Computed values

We ran DFT-r2SCAN on AlGaZn2La (Imm2) and found that its cell length a is 4.252 Å, its length of lattice vector b is 4.263 Å, its cell length c is 10.83 Å, its ρ is 6.199 g/cm³ and its average nearest-neighbor distance is 2.667 Å. When Nb substituting for In in rock-salt InN (Fm-3m) (1 in 16) is calculated with DFT-r2SCAN, the cell length a is 4.674 Å, the mean distance between the dopant and its 6 nearest neighbours is 2.211 Å and the volumetric strain based on volume per atom is 1.199 %. We ran DFT-r2SCAN on substitutional In on the Zr site in SnZr3O8 (P-43m) (1 in 12) and found that its cell length a is 5.147 Å, its mean distance between the dopant and its 8 nearest neighbours is 2.300 Å and its volumetric strain based on volume per atom is 1.088 %. We ran DFT-HSE06 on ordered Cd0.4Zn0.6O (Cm) (-1.2% uniaxial strain along [100]) and found that its cell length a is 11.11 Å, its length of lattice vector b is 3.350 Å, its cell length c is 8.263 Å, its ρ is 6.196 g/cm³, its average nearest-neighbor distance is 2.012 Å and its shortest bond length from Zn to its first coordination sphere is 1.959 Å. We ran DFT-PBEsol on Co6Mn5Si (Immm) (+4.5% biaxial strain in the (001) plane) and found that its cell length a is 4.130 Å, its length of lattice vector b is 5.855 Å, its cell length c is 11.50 Å, its ρ is 7.837 g/cm³, its average nearest-neighbor distance is 2.401 Å and its shortest bond length from Si to its first coordination sphere is 2.388 Å. When MnCdS2 (Cm) (+0.5% biaxial strain in the (100) plane) is calculated with DFT-PBEsol, the cell length a is 6.803 Å, the length of lattice vector b is 4.028 Å, the cell length c is 6.943 Å, the ρ is 4.283 g/cm³, the average nearest-neighbor distance is 2.394 Å and the shortest bond length from Cd to its first coordination sphere is 2.501 Å. When Mo substituting for Fe (site 1 of 3) in Fe3Co5 (P4mm) (1 in 12) is calculated with DFT-r2SCAN, the cell length a is 2.835 Å, the cell length c is 11.39 Å, the mean distance between the dopant and its 8 nearest neighbours is 2.505 Å and the volumetric strain based on volume per atom is 1.451 %. When CdTi2I4 (C2/m) (+1.6% biaxial strain in the (001) plane) is calculated with DFT-r2SCAN, the cell length a is 20.29 Å, the length of lattice vector b is 3.794 Å, the cell length c is 6.649 Å, the ρ is 4.646 g/cm³, the average nearest-neighbor distance is 2.941 Å and the shortest bond length from Cd to its first coordination sphere is 3.794 Å. We ran DFT-r2SCAN on Hg substituting for Al (site 6 of 6) in Al8P7As (Amm2) (1 in 16) and found that its cell length a is 3.891 Å, its length of lattice vector b is 7.776 Å, its cell length c is 22.30 Å, its mean distance between the dopant and its 4 nearest neighbours is 2.543 Å and its volumetric strain based on volume per atom is 1.185 %. When BiO4I (Pca21) is calculated with DFT (LDA), the cell length a is 5.519 Å, the length of lattice vector b is 10.875 Å and the cell length c is 5.611 Å. Measurements on it find a = 5.658, b = 11.039, c = 5.748 Å (296 K, diffraction, on the paper's own axes). We ran DFT-PBEsol on SrZn2P2 (P-3m1) (at 3 GPa) and found that its cell length a is 3.999 Å, its cell length c is 6.920 Å, its ρ is 4.856 g/cm³, its average nearest-neighbor distance is 2.521 Å, its shortest bond length from Zn to its first coordination sphere is 2.405 Å and its maximum first-shell bond length around zinc is 2.475 Å. When SrZn2P2 (P-3m1) at ambient pressure is measured, a = 4.1 Å (powder, Guinier X-ray diffraction). When substitutional Ti on the Sc site (next to 2 C and 1 N) in Sc4CNSe2 (P2/m) (1 in 16) is calculated with DFT-r2SCAN, the cell length a is 5.980 Å, the length of lattice vector b is 3.450 Å, the cell length c is 6.390 Å, the mean distance between the dopant and its 3 nearest neighbours is 2.204 Å and the volumetric strain based on volume per atom is -1.036 %. We ran DFT-r2SCAN on substitutional Pb on the Ga site in GaZr3N2 (P63/mmc) (1 in 6) and found that its cell length a is 3.239 Å, its cell length c is 19.68 Å, its mean distance between the dopant and its 12 nearest neighbours is 3.126 Å and its volumetric strain based on volume per atom is 1.229 %. When substitutional Zr on the vanadium site in PtVNb2 (P42/mmc) (1 in 8) is calculated with DFT-PBEsol (remark: doubtful), the cell length a is 5.069 Å, the cell length c is 5.018 Å, the mean distance between the dopant and its 14 nearest neighbours is 2.995 Å and the volumetric strain based on volume per atom is 1.600 %. We ran DFT-PBEsol on AgPd2Fe (P4/mmm) and found that its cell length a is 2.764 Å, its cell length c is 7.524 Å, its ρ is 10.88 g/cm³ and its average nearest-neighbor distance is 2.638 Å. When C14H22Cl2Cu2N4O2 (P-1) (at 2 GPa) is calculated with r2SCAN+D3(BJ), the cell length a is 3.856 Å, the length of lattice vector b is 8.180 Å, the cell length c is 12.51 Å, the ρ is 2.060 g/cm³, the average nearest-neighbor distance is 1.229 Å and the shortest bond length from N to its first coordination sphere is 1.340 Å. We ran DFT-r2SCAN on orthorhombic BaH2 and found that its cell length a is 6.839 Å, its length of lattice vector b is 4.160 Å and its cell length c is 7.901 Å. In experiments on it, a = 6.782, b = 4.16, c = 7.843 Å (orthorhombic cotunnite-type, 298 K, Pnma setting, neutron powder diffraction, on the paper's own axes). When Bi2GeO5 (Cmc21) (-0.75% biaxial strain in the (100) plane) is calculated with DFT-r2SCAN, the cell length a is 15.81 Å, the length of lattice vector b is 5.478 Å, the cell length c is 5.361 Å, the ρ is 8.165 g/cm³, the average nearest-neighbor distance is 1.957 Å and the shortest bond length from Ge to its first coordination sphere is 1.730 Å. In experiments on Bi2GeO5 (Cmc21), a = 15.667, b = 5.493, c = 5.376 Å (diffraction, on the paper's own axes). We ran DFT-r2SCAN on SrMg2H6 (P4/mmm) (at 4 GPa) and found that its cell length a is 3.669 Å, its cell length c is 7.831 Å, its ρ is 2.241 g/cm³, its average nearest-neighbor distance is 1.944 Å, its shortest bond length from Sr to its first coordination sphere is 2.489 Å and its maximum first-shell bond length around strontium is 2.594 Å. We ran DFT-r2SCAN on TiCuAgF8 (P3m1) and found that its cell length a is 6.366 Å, its cell length c is 4.033 Å, its ρ is 4.356 g/cm³, its average nearest-neighbor distance is 1.925 Å, its shortest bond length from F to its first coordination sphere is 1.860 Å and its maximum first-shell bond length around fluorine is 2.025 Å. We ran DFT-PBEsol on CrAu4 (I4/m) (spins parallel) and found that its cell length a is 6.409 Å, its cell length c is 4.007 Å, its ρ is 16.95 g/cm³ and its average nearest-neighbor distance is 2.825 Å. When C6H8O4 (P1) (at 1 GPa) is calculated with r2SCAN+D3(BJ) (remark: doubtful), the cell length a is 4.288 Å, the length of lattice vector b is 4.482 Å and the relative change in volume ΔV/V_0 is -5.334 %. As measured, C6H8O4 (P1) has a = 4.558, b = 4.747, c = 8.15 Å (293 K, X-ray diffraction, on the paper's own axes). When rock-salt MgS (Fm-3m) is calculated with LAK, the cell length a is 5.208 Å. As measured, it has a = 5.19 Å (NaCl, 298 K). When Rb3Sb2Br9 (P-3m1) is calculated with DFT-PBEsol, the cell length a is 7.764 Å and the cell length c is 9.599 Å. In the lab, it shows a = 7.939, c = 9.718 Å (diffraction).